Simulation summary

formula  space group  system  functional  result  expt.
HfGeCl$_{8}$  P-1  -  HSEsol  computed least direct gap 5.52 eV; computed band gap with spin-orbit coupling 5.46 eV; density 2.58 g/cm³; energy above competing phases 2 meV/atom  -
KNa2CuC4  R-3m  -  DFT (r2SCAN)  computed least direct gap 2.85 eV  -
Zn$_{2}$MgN$_{2}$  P-3m1  -  r2SCANh  computed least direct gap 1.39 eV; density 5.63 g/cm³  -
aluminum orthoborate (AlBO$_{3}$)  C2/c  -  r2SCAN0  computed least direct gap 10.48 eV; density 3.88 g/cm³; energy above competing phases 44 meV/atom  -
indium monotelluride (InTe)  P6$_{3}$/mmc  -  hybrid DFT (HSE06)  computed least direct gap 0.92 eV  InTe (P63/mmc): band gap 2.1 eV (film, 1 layer, scanning tunnelling spectroscopy)
CaF$_{2}$·3H$_{2}$O  P1  -  r2SCAN+D3  computed least direct gap 6.69 eV  -
HfSeCl$_{2}$  Immm  -  hybrid DFT (HSE06)  computed least direct gap 0.74 eV  -
γ-MnS  P63mc  -  hybrid DFT (HSE06)  computed least direct gap 3.99 eV  -
thallium(I) oxide (Tl$_{2}$O)  R-3m  -  hybrid DFT (HSE06)  computed least direct gap 1.13 eV  -
LiSrMoN3  Pna21  -  hybrid DFT (HSE06)  computed least direct gap 3.59 eV  -
Be$_{3}$ZnTe$_{4}$  I-42m  -  hybrid DFT (HSE06)  computed least direct gap 2.75 eV  -
tin selenide (SnSe)  P-3m1  no spin  DFT-PBE  computed least direct gap 0.73 eV  SnSe (orthorhombic, Pnma): smallest direct gap 1.2 eV (300 K)
K$_{2}$HfAs$_{2}$O$_{8}$  P-3  -  hybrid DFT (HSE06)  computed least direct gap 6.19 eV; computed band gap with spin-orbit coupling 6.12 eV  -
NaNbMoO6  P1  -  DFT (r2SCAN)  computed least direct gap 2.11 eV  -
NiAs-type manganese selenide  P6$_{3}$/mmc  -  hybrid DFT (HSE06)  computed least direct gap 2.70 eV; density 5.49 g/cm³  MnSe (F-43m): band gap 3.4 eV (film); MnSe (Fm-3m): density 5.55 g/cm³ (288 K)
Sr$_{3}$Ge$_{2}$O$_{4}$Se$_{3}$  R3m  -  hybrid DFT (HSE06)  computed least direct gap 3.63 eV  band gap 2.96 eV (trigonal)